Simulation summary

[r²SCAN] RuFe2Te6 (P-31m): magnetic moment = 0.00 μB per atom
[BLYP] chalcostibite CuSbS2 (Pnma) (remark: of the electrons alone, at long wavelengths): refractive index = 3.52, birefringence = 0.272
[PET-MAD-S 1.6 (machine-learned potential)] NiZr3O (Cmcm), -1% biaxial strain in the (001) plane: energy relative to the unstrained cell = 2.675 meV/atom, mean in-plane stress, positive in tension = -2.685 GPa
[PET-OMat-S (machine-learned potential)] NiPd2Ta (P4/mmm), -1.2% biaxial strain in the (001) plane: lowest optical phonon at the zone centre (negative if imaginary) = 89.16 cm⁻¹
[r2SCAN+rVV10] Ir(001) in contact with rutile-structured SnO2(100) (remark: this method failed a lab check: a work of adhesion's change between two substrates): work of separation = 2.29 J/m², work of adhesion (at most twice the metal's surface energy) = 2.29 J/m², contact angle = 111 degrees
[r²SCAN] Ce(TeO3)2 (P21/c): volume = 15.5 Å³ per atom; vs measured: volume = 15.12 Å³/atom (diffraction)
[GGA-PBEsol] Mg2SiO4 (P-3m1): hole mass (harmonic mean over directions) = 3.232 m_e
[r²SCAN] Al4CuRhSr2 (Amm2): wavelength (dip in reflectance) = 520 nm, reflectance (dip in reflectance) = 38 %